{"formula": "trigonal PbBPO5", "sg": "P3_221", "experimental value": "a = 6.851, c = 6.821 Å (diffraction)", "xc": "r2SCAN meta-GGA", "ρ [g/cm³]": 5.742, "mean nearest-neighbour (NN) spacing [Å]": 1.618, "a-axis length [Å]": 6.921, "unit cell dimension c [Å]": 6.881, "average Pb-site bond length (10 nearest neighbors) [Å]": 2.745}
{"formula": "cubic Cs2B12Cl12", "sg": "Fm-3", "xc": "r²SCAN+rVV10", "ΔHf [eV atom⁻¹]": -1.12}
{"formula": "Al2CTe", "sg": "I-42d", "case": "electrons", "xc": "r²SCAN with spin–orbit coupling", "remark": "The undoped crystal's own electrons and holes change the coefficient by 10 μV/K or more up to 10¹⁸ per cm³ at 900 K, and the second set's often at heavier doping and lower temperature too. Those values hang on the gap, and on giving electrons and holes the same relaxation time. r2SCAN usually makes a gap too narrow. HSE06 gives these bands a gap of 1.26 eV", "largest ratio of power factor to scattering time at 300 K [×10¹⁰ W/(m K² s)]": 2.4, "largest ratio of power factor to scattering time at 600 K [×10¹⁰ W/(m K² s)]": 9.6, "largest ratio of power factor to scattering time at 900 K [×10¹⁰ W/(m K² s)]": 21}
{"formula": "tetragonal Na2CaCoO4", "sg": "I-4", "xc": "r²SCAN+U", "calculated Eg^dir [eV]": 1.59}
{"formula": "tetragonal MnNi7As2Te2", "sg": "I4/mmm", "xc": "r2SCAN meta-GGA", "partial DOS of Mn 3d states at EF per eV and Mn atom": 0.25, "partial DOS of Ni 3d states at EF per eV and Ni atom": 0.46, "partial DOS of As 4s states at EF per eV and As atom": 0.026, "partial DOS of As 4p states at EF per eV and As atom": 0.30, "partial DOS of Te 5s states at EF per eV and Te atom": 0.034, "partial DOS of Te 5p states at EF per eV and Te atom": 0.45}
{"formula": "Ag3Mn3VS8", "sg": "R-3m", "xc": "r2SCAN meta-GGA", "hull distance [meV/atom]": 33, "energy of cohesion [eV atom⁻¹]": 3.79, "ρ [g/cm³]": 4.84}
{"formula": "TiCo", "sg": "Immm", "xc": "EAM (force field)", "remark": "doubtful: it relaxed to a cell whose proportions differ from the given one's by over 8%", "V/N [Å³ per atom]": 14.6}
{"formula": "triclinic Li2AgOsCl8", "sg": "P-1", "xc": "r²SCAN+rVV10", "avg. Bader charge (Li) [e]": 0.90, "avg. Bader charge (Ag) [e]": 0.71, "avg. Bader charge (Os) [e]": 1.64, "avg. Bader charge (Cl) [e]": -0.52}
{"formula": "rhombohedral Ti8C4ON3", "sg": "R-3m", "xc": "r2SCAN meta-GGA", "avg. Bader charge (Ti) [e]": 1.82, "avg. Bader charge (C) [e]": -1.94, "avg. Bader charge (O) [e]": -1.44, "avg. Bader charge (N) [e]": -1.78}
{"formula": "orthorhombic MoCoSi", "sg": "Cmcm", "xc": "r2SCAN meta-GGA", "V/N [Å³ per atom]": 12.0}
{"formula": "hexagonal BaZn(BO3)F", "sg": "P-6", "case": "N_O, in the growth that favours it most", "xc": "r²SCAN with HSE06 band edges", "formation energy with the Fermi level at midgap [eV]": 2.63}
{"formula": "tetragonal Y2CoIr4P3", "sg": "P-4m2", "case": "recoil-free γ-ray resonance absorption by iridium-193", "xc": "r2SCAN meta-GGA", "mean isomer shift δ with respect to metallic iridium [mm/s]": 0.08}
{"formula": "triclinic CsHS2O7", "sg": "P-1", "xc": "r2SCAN meta-GGA", "Cs phonon band center [1/cm]": 54, "H phonon band center [1/cm]": 1565, "S phonon band center [1/cm]": 656, "O phonon band center [1/cm]": 503}
{"formula": "rhombohedral RbSmO2", "sg": "R-3m", "case": "Zr_Sm", "xc": "r²SCAN with HSE06 band edges", "remark": "further charges may be stable", "zero-phonon line for hole capture in charge state 0 [eV]": 4.65, "Franck-Condon shift dFC for capture of a hole by a center of charge 0 [eV]": 0.88, "mean phonon energy ħω for hole capture at q = 0 [meV]": 57, "Huang–Rhys factor (lower bound) for hole capture in the 0 charge state": 15.5, "classical hole capture barrier from the configuration coordinate diagram (initial charge 0) [eV]": 4.03, "PL peak position for radiative hole capture by the 0 charge state [eV]": 3.77}
{"formula": "GaAl3As2P2", "sg": "Pm", "case": "-3% uniaxial strain along [010]", "xc": "PBEsol+SOC", "calculated direct gap Eg,dir [eV]": 1.105}
{"formula": "tetragonal BaMn2Bi2", "sg": "I4/mmm", "case": "at 1 GPa", "xc": "r2SCAN meta-GGA", "lowest ω_opt(Γ) (< 0 if imaginary) [1/cm]": 58.42}
{"formula": "tetragonal La5Si3O", "sg": "I4/mcm", "xc": "r2SCAN meta-GGA", "density of electronic states at εF [per eV per atom]": 0.68}
{"formula": "monoclinic CaScO(AsO4)", "sg": "C2/c", "xc": "HSE06 hybrid DFT", "calculated E_gap [eV]": 4.85}
{"formula": "La3CuIn3", "sg": "C2/m", "xc": "r2SCAN meta-GGA", "electric field gradient Vzz at Cu [×10²¹ V/m²]": 2.79, "(Vxx − Vyy)/Vzz at the Cu site": 0.20, "magnitude of the Cu quadrupole coupling constant [MHz]": 14.8, "highest pure quadrupole resonance frequency of copper [MHz]": 7.46}
{"formula": "defect pyrochlore CsTaTeO6", "sg": "Imma", "xc": "r2SCAN meta-GGA", "V/N [Å³ per atom]": 15.2}
{"formula": "trigonal LaSnTe3", "sg": "P-31m", "xc": "r²SCAN+D3(BJ)", "hole effective mass (harmonic mean over directions) [m_e]": 0.904}
{"formula": "monoclinic MoB2O6", "sg": "C2", "xc": "r2SCAN meta-GGA", "m*_DOS (electrons) [m_e]": 4.5, "effective density of states in the conduction band at 300 K [per cm³]": 2.4e+20, "splitting between the lowest and second-lowest conduction bands [eV]": 0.24, "effective hole mass [m_e]": 2.8, "density of states effective mass of holes [m_e]": 4.6, "300 K effective density of valence-band states NV [per cm³]": 2.5e+20}
{"formula": "orthorhombic IrPTe", "sg": "Pca2_1", "xc": "PET-MAD-S 1.6 (machine-learned potential)", "lowest ω_opt(Γ) (< 0 if imaginary) [1/cm]": 106.9, "lattice thermal conductivity (κxx + κyy + κzz)/3 at 300 K [W/m-K]": 30.08, "κl,avg (300 K, no isotope scattering) [W/m-K]": 32.27}
{"formula": "Y(SeO3)Br", "sg": "Pnma", "xc": "r²SCAN shifted to the HSE06 gap", "na(589 nm)": 1.83, "refractive index along the b axis at 589 nm": 1.86, "refractive index at 589 nm for light polarized along c": 1.93}